{"formula": "Hf4VMoN4", "sg": "Cm", "xc": "PBEsol+DMFT", "electronic heat capacity coefficient [mJ/(mol K²)]": 12.52}
{"formula": "hexagonal Sr3Ca2Bi3", "sg": "P63/mcm, #193", "xc": "r²SCAN+rVV10", "E_hull [meV atom⁻¹]": 14, "cohesive energy E_c [eV/atom]": 3.30, "density of states at the Fermi energy [per eV per atom]": 0.03, "bare Sommerfeld coefficient [mJ/(mol K²)]": 0.56, "density [g/cm³]": 5.71, "formation enthalpy with spin-orbit coupling [eV/atom]": -1.041}
{"formula": "tetragonal La5Sn2As", "sg": "I4/mcm, #140", "xc": "r²SCAN", "E_hull [meV atom⁻¹]": 125, "cohesive energy E_c [eV/atom]": 4.52, "density of states at the Fermi energy [per eV per atom]": 0.82, "bare Sommerfeld coefficient [mJ/(mol K²)]": 15.44, "density [g/cm³]": 6.65, "formation enthalpy with spin-orbit coupling [eV/atom]": -0.891}
{"formula": "rhombohedral BaNiIrCu", "sg": "R3m, #160", "xc": "r²SCAN", "E_hull [meV atom⁻¹]": 38, "cohesive energy E_c [eV/atom]": 4.55, "density of states at the Fermi energy [per eV per atom]": 0.42, "bare Sommerfeld coefficient [mJ/(mol K²)]": 4.00, "density [g/cm³]": 8.94, "formation enthalpy with spin-orbit coupling [eV/atom]": -0.123}
{"formula": "cubic MnNiRhIn", "sg": "F-43m, #216", "xc": "r²SCAN", "E_hull [meV atom⁻¹]": 40, "cohesive energy E_c [eV/atom]": 4.30, "density of states at the Fermi energy [per eV per atom]": 0.27, "bare Sommerfeld coefficient [mJ/(mol K²)]": 2.52, "density [g/cm³]": 9.41}
{"formula": "rock-salt ScSb", "sg": "Fm-3m, #225", "xc": "r²SCAN, harmonic, at constant volume", "harmonic heat capacity C_V at 298 K (r2SCAN) [J/(mol K)]": 47.4}
{"formula": "orthorhombic Ag2CrF5", "sg": "Immm, #71", "xc": "r²SCAN+U", "vibrational entropy S_vib at T = 50 K [J/(mol K)]": 32.8, "vibrational entropy S_vib at T = 100 K [J/(mol K)]": 85.6, "vibrational entropy S_vib at T = 200 K [J/(mol K)]": 173.6, "vibrational entropy S_vib at T = 298 K [J/(mol K)]": 238.4, "vibrational entropy S_vib at T = 600 K [J/(mol K)]": 367.2, "vibrational entropy S_vib at T = 1000 K [J/(mol K)]": 466.4}
{"formula": "tetragonal RhAu2Zn", "sg": "P4/mmm, #123", "xc": "r²SCAN", "E_hull [meV atom⁻¹]": 74, "cohesive energy E_c [eV/atom]": 3.59, "density of states at the Fermi energy [per eV per atom]": 0.51, "bare Sommerfeld coefficient [mJ/(mol K²)]": 4.80, "density [g/cm³]": 15.02, "formation enthalpy with spin-orbit coupling [eV/atom]": -0.163}
{"formula": "monoclinic GaTeS3", "sg": "P21/c, #14", "xc": "r²SCAN+rVV10", "vibrational entropy S_vib at T = 50 K [J/(mol K)]": 26.0, "vibrational entropy S_vib at T = 100 K [J/(mol K)]": 64.0, "vibrational entropy S_vib at T = 200 K [J/(mol K)]": 124.5, "vibrational entropy S_vib at T = 298 K [J/(mol K)]": 168.0, "vibrational entropy S_vib at T = 600 K [J/(mol K)]": 250.5, "vibrational entropy S_vib at T = 1000 K [J/(mol K)]": 313.0}
{"formula": "monoclinic Sc5GeO5", "sg": "C2/m, #12", "xc": "r²SCAN", "E_hull [meV atom⁻¹]": 437, "cohesive energy E_c [eV/atom]": 6.18, "density of states at the Fermi energy [per eV per atom]": 0.20, "bare Sommerfeld coefficient [mJ/(mol K²)]": 5.3, "density [g/cm³]": 3.94}
{"formula": "orthorhombic ScRuAs", "sg": "Ima2, #46", "xc": "r²SCAN", "E_hull [meV atom⁻¹]": 0.0, "cohesive energy E_c [eV/atom]": 5.47, "density of states at the Fermi energy [per eV per atom]": 0.34, "bare Sommerfeld coefficient [mJ/(mol K²)]": 2.40, "density [g/cm³]": 7.59}
{"formula": "orthorhombic ZnMnGeO4", "sg": "Pnma, #62", "xc": "r²SCAN+U", "isochoric heat capacity C_V at T = 50 K [J/(mol K)]": 22.4, "isochoric heat capacity C_V at T = 100 K [J/(mol K)]": 61.6, "isochoric heat capacity C_V at T = 200 K [J/(mol K)]": 110.6, "isochoric heat capacity C_V at T = 298 K [J/(mol K)]": 135.8, "isochoric heat capacity C_V at T = 600 K [J/(mol K)]": 162.4, "isochoric heat capacity C_V at T = 1000 K [J/(mol K)]": 170.1}
{"formula": "monoclinic Sr4IrGa", "sg": "C2/c, #15", "xc": "r²SCAN", "E_hull [meV atom⁻¹]": 92, "cohesive energy E_c [eV/atom]": 3.11, "density of states at the Fermi energy [per eV per atom]": 0.34, "bare Sommerfeld coefficient [mJ/(mol K²)]": 4.80, "density [g/cm³]": 4.99, "formation enthalpy with spin-orbit coupling [eV/atom]": -0.237}
{"formula": "rhombohedral Ta2Co3Cu", "sg": "R-3m, #166", "xc": "PBEsol+DMFT", "electronic heat capacity coefficient [mJ/(mol K²)]": 14.130}
{"formula": "tetragonal La2Rh3AgSb4", "sg": "P-4m2, #115", "xc": "r²SCAN", "E_hull [meV atom⁻¹]": 37, "cohesive energy E_c [eV/atom]": 4.58, "density of states at the Fermi energy [per eV per atom]": 0.42, "bare Sommerfeld coefficient [mJ/(mol K²)]": 9.9, "density [g/cm³]": 8.73, "formation enthalpy with spin-orbit coupling [eV/atom]": -0.850}
{"formula": "La2CuPdO6", "sg": "R-3", "xc": "r²SCAN", "E_hull [meV atom⁻¹]": 7, "cohesive energy E_c [eV/atom]": 5.52, "density of states at the Fermi energy [per eV per atom]": 0.20, "bare Sommerfeld coefficient [mJ/(mol K²)]": 4.8, "density [g/cm³]": 7.41}
{"formula": "doubly substituted Ni3Sb (Ni → Co at 4 of 18 Ni sites, Sb → Pb at 2 of 6 Sb sites)", "xc": "r²SCAN", "remark": "it fails the test of stability", "volume change on formation from the elements [%]": -17.9, "Δ_fH [eV/atom]": 0.0667, "E(compound) − E(competing phases) [eV/atom]": 0.16}
{"formula": "trigonal Li14Tc2N9", "sg": "P-3, #147", "xc": "r²SCAN", "E_hull [meV atom⁻¹]": 0.0, "cohesive energy E_c [eV/atom]": 3.76, "density of states at the Fermi energy [per eV per atom]": 0.27, "bare Sommerfeld coefficient [mJ/(mol K²)]": 16.0, "density [g/cm³]": 2.76}
{"formula": "monoclinic SrCuAl", "sg": "C2/m, #12", "xc": "r²SCAN", "E_hull [meV atom⁻¹]": 47, "cohesive energy E_c [eV/atom]": 3.31, "density of states at the Fermi energy [per eV per atom]": 0.50, "bare Sommerfeld coefficient [mJ/(mol K²)]": 3.54, "density [g/cm³]": 4.05}
{"formula": "trigonal Ta4W2Mo3", "sg": "P-3m1, #164", "xc": "PBEsol+DMFT", "electronic heat capacity coefficient [mJ/(mol K²)]": 11.178}
{"formula": "Ca3Mg2Al", "sg": "P4/mmm", "xc": "r²SCAN", "E_hull [meV atom⁻¹]": 46, "cohesive energy E_c [eV/atom]": 2.34, "density of states at the Fermi energy [per eV per atom]": 0.63, "bare Sommerfeld coefficient [mJ/(mol K²)]": 8.88, "density [g/cm³]": 1.85}
{"formula": "rhombohedral Li2ZrWO6", "sg": "R3, #146", "xc": "a learned potential, harmonic, at constant volume, without any electrons' part, on a structure that the potential relaxed and DFT didn't", "harmonic heat capacity at 298 K by a learned potential [J/(mol K)]": 187}
{"formula": "orthorhombic Tb3Zn11", "sg": "Immm, #71", "xc": "r²SCAN", "E_hull [meV atom⁻¹]": 0.0, "density of states at the Fermi energy [per eV per atom]": 0.41, "bare Sommerfeld coefficient [mJ/(mol K²)]": 13.4, "density [g/cm³]": 8.14}
{"formula": "Sr2Fe4GeP3", "sg": "Amm2", "xc": "PBEsol+DMFT", "electronic heat capacity coefficient [mJ/(mol K²)]": 17.45}
{"formula": "monoclinic Sr3CeTi4O12", "sg": "Pm, #6", "xc": "r²SCAN+U", "E_hull [meV atom⁻¹]": 0.0, "density of states at the Fermi energy [per eV per atom]": 0.15, "bare Sommerfeld coefficient [mJ/(mol K²)]": 7.2, "density [g/cm³]": 5.45}
{"formula": "hexagonal TaSe2", "sg": "P-6m2, #187", "xc": "r²SCAN+rVV10", "E_hull [meV atom⁻¹]": 0.0, "density of states at the Fermi energy [per eV per atom]": 0.45, "bare Sommerfeld coefficient [mJ/(mol K²)]": 3.18, "density [g/cm³]": 8.42, "formation enthalpy with spin-orbit coupling [eV/atom]": -0.935, "observed": "density = 8.665 g/cm³ (4Ha); TaSe2 (P63/mmc): Sommerfeld coefficient = 4.5 mJ/(mol K²) (with the Fermi surface partly gapped by charge-density waves, from the heat capacity)"}
{"formula": "tetragonal IrNiSi", "sg": "P42/mmc, #131", "xc": "PBEsol+DMFT", "electronic heat capacity coefficient [mJ/(mol K²)]": 2.838}
{"formula": "a-CoGaB (atomic ratio Co:Ga:B = 70:5:25)", "xc": "r²SCAN", "remark": "a learned potential made the glass", "vibrational entropy S_vib at 300 K [k_B per atom]": 2.90, "zero-point energy (ZPE) [meV atom⁻¹]": 51.6}
{"formula": "(110) tetragonal Co3Zn surface", "sg": "P4/mmm, #123", "case": "3.6 Å slab", "xc": "PBEsol+DMFT", "electronic heat capacity coefficient [mJ/(mol K²)]": 145.64}
{"formula": "Ba6RhI3Br2", "sg": "C2/m", "xc": "r²SCAN+rVV10", "E_hull [meV atom⁻¹]": 26, "cohesive energy E_c [eV/atom]": 3.71, "density of states at the Fermi energy [per eV per atom]": 0.25, "bare Sommerfeld coefficient [mJ/(mol K²)]": 7.1, "density [g/cm³]": 5.06, "formation enthalpy with spin-orbit coupling [eV/atom]": -1.489}
{"formula": "monoclinic Ru2Si", "sg": "Cm, #8", "xc": "r²SCAN", "E_hull [meV atom⁻¹]": 94, "cohesive energy E_c [eV/atom]": 6.10, "density of states at the Fermi energy [per eV per atom]": 0.65, "bare Sommerfeld coefficient [mJ/(mol K²)]": 4.56, "density [g/cm³]": 9.63, "observed": "Ru2Si (Pnma): density = 9.749 g/cm³ (X-ray)"}
{"formula": "triclinic Mg2Ta2O7", "sg": "P-1, #2", "xc": "r²SCAN", "vibrational entropy S_vib at T = 50 K [J/(mol K)]": 16, "vibrational entropy S_vib at T = 100 K [J/(mol K)]": 54, "vibrational entropy S_vib at T = 200 K [J/(mol K)]": 136, "vibrational entropy S_vib at T = 298 K [J/(mol K)]": 208, "vibrational entropy S_vib at T = 600 K [J/(mol K)]": 368, "vibrational entropy S_vib at T = 1000 K [J/(mol K)]": 502}